MnMoP2 (P6_3/mmc), (11-20) face, film thickness 8.0 Å by PBEsol+DMFT => Sommerfeld coefficient γ 22.136 mJ/(mol K²)
Sc2Pt2Zn (Immm) by r2SCAN meta-GGA => energy above hull (E_hull) 46 meV atom⁻¹, E_coh 5.27 eV atom⁻¹, DOS at EF 0.68 per eV per atom, band-structure Sommerfeld coefficient γ_band 8.05 mJ/(mol K²), ρ_calc 10.06 g cm⁻³, E_form (SOC) -1.080 eV atom⁻¹
cubic Mg2Ge by PET-OMAD-S (machine-learned potential) => average linear thermal expansion coefficient at 300 K 20.59 ×10⁻⁶ K⁻¹, overall Grueneisen parameter (T = 300 K) 1.677, heat capacity Cp at 300 K 71.82 J/(mol K), S(298.15 K) 91.71 J/(mol K) [experimental value: linear thermal expansion coefficient = 14.6 10⁻⁶/K (300 K, X-ray), Grüneisen parameter = 1.46 (polycrystal, 295 K, macroscopic value from thermal expansion and calorimetry), heat capacity = 16.62 cal/(mol K) (298 K), standard entropy = 20.67 cal/(mol K) (298 K)]
La4CTe (C2/c) by r2SCAN meta-GGA => energy above hull (E_hull) 66 meV atom⁻¹, E_coh 4.93 eV atom⁻¹, DOS at EF 0.71 per eV per atom, band-structure Sommerfeld coefficient γ_band 9.96 mJ/(mol K²), ρ_calc 6.17 g cm⁻³, E_form (SOC) -0.655 eV atom⁻¹
Ti2Mo5 (R-3m), (0001) face, film thickness 6.4 Å by PBEsol+DMFT => Sommerfeld coefficient γ 39.872 mJ/(mol K²)
Ti2Au (I4/mmm), (0 0 1) face, film thickness 5.6 Å by PBEsol+DMFT => Sommerfeld coefficient γ 36.39 mJ/(mol K²)
MnCoB2 (Pmn2_1) by r2SCAN meta-GGA => energy above hull (E_hull) 43 meV atom⁻¹, E_coh 5.42 eV atom⁻¹, DOS at EF 0.27 per eV per atom, band-structure Sommerfeld coefficient γ_band 2.60 mJ/(mol K²), ρ_calc 7.02 g cm⁻³
CaLaPt10 (Pmmm) by r2SCAN meta-GGA => energy above hull (E_hull) 0.0 meV atom⁻¹, E_coh 5.95 eV atom⁻¹, DOS at EF 0.64 per eV per atom, band-structure Sommerfeld coefficient γ_band 18.2 mJ/(mol K²), ρ_calc 16.01 g cm⁻³, E_form (SOC) -0.685 eV atom⁻¹
InGaSe2 (Pmn2_1) by DFT (PBEsol) => min. optical phonon freq. at Γ (imag. as negative) 43.83 cm⁻¹, average linear thermal expansion coefficient at 300 K 4.943 ×10⁻⁶ K⁻¹, overall Grueneisen parameter (T = 300 K) 0.230, heat capacity Cp at 300 K 95.80 J/(mol K), S(298.15 K) 158.60 J/(mol K)
Au3Cd5 (I4/mcm), element: Au by PBEsol, harmonic => ratio of upper to lower edge frequency of the lowest phonon band gap (PBEsol, 1 if no gap) 1, E_ZPE from PBEsol phonons 16.9 meV atom⁻¹, vibrational contribution to the entropy at T = 298 K from DFT-PBEsol 392.0 J/(mol K), average Au vibrational frequency (PBEsol) 79 cm⁻¹, PBEsol ⟨F⟩ of Au 94 N/m, one-dimensional root mean square displacement of gold atoms at 0 K (PBEsol) 0.03896 angstrom
Mg3Ni6Si5 (Pmmn) by r2SCAN meta-GGA => energy above hull (E_hull) 47 meV atom⁻¹, E_coh 4.45 eV atom⁻¹, DOS at EF 0.50 per eV per atom, band-structure Sommerfeld coefficient γ_band 16.4 mJ/(mol K²), ρ_calc 5.17 g cm⁻³
PbZr3O4F6 (Fm-3m) by r2SCAN meta-GGA => CV at 50 K 42 J/(mol K), CV at 100 K 118 J/(mol K), CV at 200 K 230 J/(mol K), CV at 298 K 281 J/(mol K), CV at 600 K 329 J/(mol K), CV at 1000 K 342 J/(mol K)
ScPt2In2 (P6_3/mmc), element: Sc by r2SCAN, harmonic => upper bound over lower bound of the lowest forbidden phonon frequency range (DFT-r2SCAN, 1 if there is none) 1, zero-point energy (r2SCAN) 21.3 meV atom⁻¹, r2SCAN vibrational entropy at 298 K 214.0 J/(mol K), r2SCAN Sc-projected mean phonon frequency ⟨ω⟩ 142 cm⁻¹, average force constant of the Sc atoms from the r2SCAN meta-GGA 56 N/m, 1D u_rms(Sc) at 0 K (r2SCAN) 0.0538 angstrom
Cs2S2 (Immm) by r2SCAN+rVV10 => phonon contribution to the entropy (T = 50 K) 44.8 J/(mol K), phonon contribution to the entropy (T = 100 K) 92.8 J/(mol K), phonon contribution to the entropy (T = 200 K) 152.0 J/(mol K), phonon contribution to the entropy (T = 298 K) 189.6 J/(mol K), phonon contribution to the entropy (T = 600 K) 257.2 J/(mol K), phonon contribution to the entropy (T = 1000 K) 308.0 J/(mol K)
VMo4 (R-3m) by r2SCAN meta-GGA => energy above hull (E_hull) 1 meV atom⁻¹, E_coh 5.53 eV atom⁻¹, DOS at EF 0.49 per eV per atom, band-structure Sommerfeld coefficient γ_band 5.75 mJ/(mol K²), ρ_calc 9.54 g cm⁻³
Ca2Pd4AlGe3 (P-4m2) by r2SCAN meta-GGA => energy above hull (E_hull) 60 meV atom⁻¹, E_coh 4.33 eV atom⁻¹, DOS at EF 0.48 per eV per atom, band-structure Sommerfeld coefficient γ_band 11.2 mJ/(mol K²), ρ_calc 6.69 g cm⁻³
FeNiRhGa (F-43m) by r2SCAN meta-GGA => energy above hull (E_hull) 70 meV atom⁻¹, E_coh 4.75 eV atom⁻¹, DOS at EF 0.98 per eV per atom, band-structure Sommerfeld coefficient γ_band 9.20 mJ/(mol K²), ρ_calc 9.42 g cm⁻³
NiCuSb2 (P-3m1) by r2SCAN meta-GGA => phonon contribution to the entropy (T = 50 K) 17.6 J/(mol K), phonon contribution to the entropy (T = 100 K) 56.0 J/(mol K), phonon contribution to the entropy (T = 200 K) 114.0 J/(mol K), phonon contribution to the entropy (T = 298 K) 151.6 J/(mol K), phonon contribution to the entropy (T = 600 K) 220.0 J/(mol K), phonon contribution to the entropy (T = 1000 K) 270.4 J/(mol K)
CuS2F (C2221) by r2SCAN+rVV10 => phonon contribution to the entropy (T = 50 K) 10.8 J/(mol K), phonon contribution to the entropy (T = 100 K) 35.2 J/(mol K), phonon contribution to the entropy (T = 200 K) 80.0 J/(mol K), phonon contribution to the entropy (T = 298 K) 112.8 J/(mol K), phonon contribution to the entropy (T = 600 K) 177.6 J/(mol K), phonon contribution to the entropy (T = 1000 K) 227.2 J/(mol K)
quaternary Heusler MnCoRhSn by r2SCAN meta-GGA => energy above hull (E_hull) 3 meV atom⁻¹, E_coh 4.53 eV atom⁻¹, DOS at EF 0.30 per eV per atom, band-structure Sommerfeld coefficient γ_band 2.84 mJ/(mol K²), ρ_calc 9.64 g cm⁻³, E_form (SOC) -0.364 eV atom⁻¹
LiRuIn2 (Fm-3m) by r2SCAN meta-GGA => energy above hull (E_hull) 54 meV atom⁻¹, E_coh 3.38 eV atom⁻¹, DOS at EF 0.49 per eV per atom, band-structure Sommerfeld coefficient γ_band 4.60 mJ/(mol K²), ρ_calc 8.30 g cm⁻³
BaPd2Ag10 (Fmmm) by r2SCAN meta-GGA => energy above hull (E_hull) 40 meV atom⁻¹, E_coh 3.12 eV atom⁻¹, DOS at EF 0.33 per eV per atom, band-structure Sommerfeld coefficient γ_band 10.1 mJ/(mol K²), ρ_calc 9.49 g cm⁻³
SrRhC2 (Amm2) by r2SCAN meta-GGA => energy above hull (E_hull) 30 meV atom⁻¹, E_coh 5.78 eV atom⁻¹, DOS at EF 0.21 per eV per atom, band-structure Sommerfeld coefficient γ_band 2.00 mJ/(mol K²), ρ_calc 5.73 g cm⁻³
Ba2RuPtGa6 (R-3m) by r2SCAN meta-GGA => energy above hull (E_hull) 44 meV atom⁻¹, E_coh 3.89 eV atom⁻¹, DOS at EF 0.37 per eV per atom, band-structure Sommerfeld coefficient γ_band 8.7 mJ/(mol K²), ρ_calc 7.37 g cm⁻³, E_form (SOC) -0.575 eV atom⁻¹